Computed values

When triclinic Nb₂O₅ [P-1, no. 2] (under 12 GPa) is calculated with r²SCAN+D3(BJ), the average volume per atom is 10.5 Å3/atom. Measurements on Nb2O5 (C2/c) at ambient pressure find a volume of 11.91 Å³/atom (diffraction).
We ran r²SCAN on HfIn2 [Pnma] and found that its Drude plasma frequency is 4.19 eV, its Fermi velocity v_F (rms) is 6.80 ×10⁵ m/s, its bulk resistivity × electron mean free path is 20.7 ×10⁻¹⁶ Ω m², its plasma frequency along the direction where it is lowest is 3.83 eV, its ω_p,max is 4.63 eV and its best-axis ρλ is 14.7 ×10⁻¹⁶ Ω m².
When hexagonal ZrAgSn [P6₃mc, no. 186] is calculated with r²SCAN, the real part of the relative permittivity at 633 nm is 5.5 and the imaginary part of the dielectric function at 633 nm is 17.
When chalcopyrite LiInSe₂ (101) is calculated with r²SCAN, the γ_surf is 0.48 J m⁻².
We ran LDA on hexagonal AlTi₅ [P-6m2, no. 187] (under 10 GPa) and found that its average volume per atom is 15.0 Å3/atom.
When double perovskite Sr₂NdBiO₆ is calculated with r²SCAN, the average volume per atom is 15.6 Å3/atom. Experiment gives it a volume of 15.40 Å³/atom (diffraction).
We ran HSE on trigonal Au₃CoIn₂ [P3m1, no. 156] and found that its DOS near E_F (about ±0.2 eV) is 0.292 states/eV per atom, its spin polarization near E_F is -5.48 % and its maximum local spin moment is 1.908 μB.
When Ni3RuIr3 [P63/m] is calculated with r²SCAN, the Drude plasma frequency is 3.10 eV, the Fermi velocity v_F (rms) is 1.97 ×10⁵ m/s, the bulk resistivity × electron mean free path is 11.6 ×10⁻¹⁶ Ω m², the plasma frequency along the direction where it is lowest is 2.60 eV, the ω_p,max is 3.92 eV and the best-axis ρλ is 7.78 ×10⁻¹⁶ Ω m².
We ran r²SCAN+rVV10 and r²SCAN on tetragonal CsAuI3 perovskite [I4/mmm] and found that its wavenumber ν̃ of the most intense IR line is 47 cm-1, its integrated intensity of the strongest infrared absorption band is 36.8 km/mol, its infrared intensity sum is 133 km/mol and its maximum polar LO phonon wavenumber is 193 cm-1.
When cubic MnCo₄In [F-43m, no. 216] is calculated with r²SCAN, the μ_Mn is 3.78 μB, the μ_Co is 1.92 μB and the μ_In is -0.07 μB.
When BiCuPtS3 [P212121] is calculated with r²SCAN, the hull distance is 0.0 meV atom⁻¹, the cohesive energy (E_coh) is 3.92 eV atom⁻¹, the crystallographic density D_x is 7.72 g/cm3 and the formation energy per atom including spin-orbit coupling is -0.419 eV atom⁻¹.
We ran GGA-PBEsol on Bi-site Nb in monoclinic Ba₂BiTaO₆ (1 in every 4 substituted) and found that its total spin magnetic moment of the cell is 1.999 μB and its maximum local spin moment is 0.807 μB.
When orthorhombic MoO₃ [P2₁2₁2₁, no. 19] is calculated with r²SCAN, the net spin moment is 0.00 μB per atom.
We ran r²SCAN on rhombohedral ordered FeSn₀.₅Ge₀.₅ [R-3m, no. 166] (remark: the magnetic order is undecided) and found that its net spin moment is 0.00 μB per atom.
When trigonal AgZn₇Ga₄ [P-3m1, no. 164] is calculated with r²SCAN, the Drude plasma frequency is 8.33 eV, the Fermi velocity v_F (rms) is 12.2 ×10⁵ m/s, the bulk resistivity × electron mean free path is 9.20 ×10⁻¹⁶ Ω m², the plasma frequency along the direction where it is lowest is 6.27 eV, the ω_p,max is 9.19 eV and the best-axis ρλ is 7.70 ×10⁻¹⁶ Ω m².
When YInTe2 [C2/m] is calculated with r²SCAN+rVV10, the average QTAIM atomic volume of Y is 16.5 Å3, the average QTAIM atomic volume of In is 30.9 Å3 and the average QTAIM atomic volume of Te is 44.9 Å3.